Calculated properties

Sr6Ga2RuO12 (strontium gallium ruthenium oxide) (space group C2/m, #12) by r2SCAN → maximum spin moment within an atomic sphere 1.05 μ_B
V2MoTe6 (vanadium molybdenum telluride) (space group C2/m, #12) by r2SCAN+rVV10 → maximum spin moment within an atomic sphere 1.46 μ_B
hexagonal YFeO3 (space group P63/mmc, #194) by r2SCAN+U → maximum spin moment within an atomic sphere 3.87 μ_B
MnGa2TeS3 (space group P1) by r2SCAN → maximum spin moment within an atomic sphere 4.21 μ_B
MnSc2S4 (manganese scandium sulfide) (space group C2/m, #12) by r2SCAN → maximum spin moment within an atomic sphere 4.30 μ_B; vs observed: MnSc2S4 (cubic spinel, Fd-3m): ordered moment = 5.27 μB (single crystal, for Mn, 1.38 K, single-crystal neutron diffraction refinement)
V-Pd-Zn compound V2Pd8Zn (space group C2/m, #12) by r2SCAN → maximum spin moment within an atomic sphere 1.54 μ_B
HfVSi2O7 (space group C2, #5) by r2SCAN+U → maximum spin moment within an atomic sphere 2.27 μ_B
Sc5Co2Bi (space group I4/mcm) by r2SCAN → maximum spin moment within an atomic sphere 0.90 μ_B
BaSrFe4O8 (barium strontium iron oxide) (space group P-31m, #162) by r2SCAN+U → maximum spin moment within an atomic sphere 3.65 μ_B, average spin splitting in the highest 1 eV of occupied states 0.014 eV, splitting between spin-up and spin-down bands averaged over the bottom 1 eV of empty states 0.007 eV, ΔE (lowest non-altermagnetic order minus lowest altermagnetic order) 0.1 meV per magnetic atom
CdMnIn4S8 (cadmium manganese indium sulfide) (space group P-4, #81) by r2SCAN+rVV10 → maximum spin moment within an atomic sphere 4.20 μ_B
Gd-Mn compound GdMn12 (space group Imm2, #44) by r2SCAN → maximum spin moment within an atomic sphere 7.13 μ_B
Mg-Mn-Ir-Ga compound MgMnIr4Ga2 (space group P4/mmm, #123) by r2SCAN → maximum spin moment within an atomic sphere 3.63 μ_B
V-Pt-Zn compound VPt2Zn (space group I4/mmm, #139) by r2SCAN → maximum spin moment within an atomic sphere 1.82 μ_B
Cs2Cu3SnF12 (cesium copper tin fluoride) (space group R-3m, #166) by r2SCAN+U → maximum spin moment within an atomic sphere 0.80 μ_B; vs observed: Cs2Cu3SnF12 (monoclinic low-temperature phase, P21/c): ordered moment = 0.52 μB (for Cu, 10 K, neutron powder diffraction)
Hf2FeCoIr2Al2 (space group P-4m2, #115) by r2SCAN → maximum spin moment within an atomic sphere 1.41 μ_B
TlAgMnCl4 (space group P21/m) by r2SCAN+U+rVV10 → maximum spin moment within an atomic sphere 4.30 μ_B
La2FeC2 (space group Pnma) by r2SCAN → maximum spin moment within an atomic sphere 0.96 μ_B, average spin splitting in the highest 1 eV of occupied states 0.019 eV, splitting between spin-up and spin-down bands averaged over the bottom 1 eV of empty states 0.029 eV
Ce-Ni-Ga compound Ce2NiGa12 (space group P4/nbm, #125) by r2SCAN → maximum spin moment within an atomic sphere 0.97 μ_B, ΔE (lowest non-altermagnetic order minus lowest altermagnetic order) -17 meV per magnetic atom
(NH4)2VO(P2O7) (space group P4bm, #100) by r2SCAN+U+rVV10 → maximum spin moment within an atomic sphere 0.71 μ_B, average spin splitting in the highest 1 eV of occupied states 0.000 eV, splitting between spin-up and spin-down bands averaged over the bottom 1 eV of empty states 0.001 eV, ΔE (lowest non-altermagnetic order minus lowest altermagnetic order) 0.0 meV per magnetic atom
BeCr2PaO6 (beryllium chromium protactinium oxide) (space group P1, #1) by r2SCAN+U → maximum spin moment within an atomic sphere 3.00 μ_B
Co4InO8 (cobalt indium oxide) (space group C2/m, #12) by r2SCAN+U → maximum spin moment within an atomic sphere 0.88 μ_B
La-Sc-In compound LaSc5In3 (space group P-62m, #189) by r2SCAN → maximum spin moment within an atomic sphere 0.30 μ_B
Fe2Te4O11 (space group P21/c, #14) by r2SCAN+U → maximum spin moment within an atomic sphere 3.96 μ_B, ΔE (lowest non-altermagnetic order minus lowest altermagnetic order) -5.5 meV per magnetic atom
Co2(AsO4)(OH) (space group Pnnm, #58) by r2SCAN+U → maximum spin moment within an atomic sphere 2.62 μ_B, average spin splitting in the highest 1 eV of occupied states 0.007 eV, splitting between spin-up and spin-down bands averaged over the bottom 1 eV of empty states 0.007 eV
Mn-Co-Ru-Zn compound MnCoRuZn (space group F-43m, #216) by r2SCAN → maximum spin moment within an atomic sphere 3.18 μ_B
PbRuF7 (lead ruthenium fluoride) (space group P-1, #2) by r2SCAN+rVV10 → maximum spin moment within an atomic sphere 1.60 μ_B
Nb5Fe4P4 (space group I4/m) by r2SCAN → maximum spin moment within an atomic sphere 2.35 μ_B, ΔE (lowest non-altermagnetic order minus lowest altermagnetic order) -219 meV per magnetic atom
Ti-Mn-Pt-Ga compound TiMnPtGa (space group F-43m, #216) by r2SCAN → maximum spin moment within an atomic sphere 3.47 μ_B
NaCeMnWO6 (space group R3m, #160) by r2SCAN+U → maximum spin moment within an atomic sphere 4.06 μ_B
Zr-Ti-Mn compound Zr3TiMn8 (space group P3m1, #156) by r2SCAN → maximum spin moment within an atomic sphere 3.35 μ_B
Hf2Co2Ir2ZnAl (space group P-4m2, #115) by r2SCAN → maximum spin moment within an atomic sphere 1.30 μ_B, ΔE (lowest non-altermagnetic order minus lowest altermagnetic order) -6.3 meV per magnetic atom
CaMo2O(PO4)2 (space group Pnma, #62) by r2SCAN+U → maximum spin moment within an atomic sphere 1.72 μ_B, average spin splitting in the highest 1 eV of occupied states 0.004 eV, splitting between spin-up and spin-down bands averaged over the bottom 1 eV of empty states 0.004 eV, ΔE (lowest non-altermagnetic order minus lowest altermagnetic order) 0.3 meV per magnetic atom